Calculated properties

Formula & Symmetry & Case & Functional & Remark & Result & expt. \\
\hline
diplatinum silicide (Pt2Si) & Fm-3m, No. 225 & - & LDA & - & V/N 15 Å^3/atom & Pt2Si (I4/mmm): volume = 15.49 Å³/atom (diffraction) \\
Ag2In2GeS6(001) surface & Cc, No. 9 & - & r²SCAN & - & surface formation energy 0.4 J m-2 & - \\
ordered Mg0.2Zn0.8Te & P3m1, No. 156 & - & r2SCAN + spin-orbit coupling & - & Sa (undoped, 900 K) -601 μV K⁻¹ & - \\
CsAgPuCl6 & P-31c, No. 163 & - & r2SCAN+rVV10 & - & NV (300 K) 7.1e+20 cm⁻³; energy separation to the next valence band of the same spin 0.00 eV; separation of the valence-band edges of the two spin channels 0.10 eV & - \\
AgCu2O4 & I41/a, No. 88 & double counting: following, bands: r2scan, kelvin: 600 & r2SCAN+DMFT at 600 K & - & spectral weight on magnetic ions normalised to the total at the poorer edge of the DMFT energy gap, assigned 0 if there is no gap or a broad band sets it 0.00 % & - \\
IrGa2 & Cmcm, No. 63 & pair of Ga_Ir and Ir_Ga antisite defects, charge: 0 & r²SCAN & - & site-exchange energy for two neighboring atoms 1.98 eV & - \\
Ba5SiAt4 & I4/m, No. 87 & - & r2SCAN+rVV10 & - & average Bader volume of Ba 32.5 Å³; average Bader volume of Si 56.0 Å³; average Bader volume of At 56.7 Å³ & - \\
Sr6ZrO8 & Fm-3m, No. 225 & Zr-site Al (AlZr), at the defect's most favorable μ limit & r2SCAN with HSE06 band edges & further charges may be stable & defect formation energy ΔHD,q (q = +1, EF = EV) 1.81 eV; defect formation energy ΔHD,q (q = 0, EF = EV) 2.50 eV; defect formation energy ΔHD,q (q = -1, EF = EV) 4.14 eV & - \\
PtP2O6 & Pmna, No. 53 & hole transport & r2SCAN + spin-orbit coupling & The holes are so heavy that they may hop rather than move in bands, which the calculation assumes & S (300 K, doping 1e+18 cm⁻³) 763 μV K⁻¹; S (300 K, doping 1e+19 cm⁻³) 564 μV K⁻¹; S (300 K, doping 1e+20 cm⁻³) 366 μV K⁻¹; S (300 K, doping 1e+21 cm⁻³) 169 μV K⁻¹ & - \\
Cu2(HF)2(HF2)F2 & C2/c, No. 15 & - & r²SCAN & - & Cu atomic magnetic moment μ(Cu) 0.43 Bohr magnetons & - \\
TbPtGe & Pnma & - & r²SCAN & - & lightness in the CIE L*a*b* color space 72; CIE a* 0.00; CIELAB b* 6; C* (CIELAB color) 6 & - \\
Mn3Cu2IrSi6 & C2/m & - & r2SCAN+rVV10 & - & computed band gap Eg 0.0 eV & - \\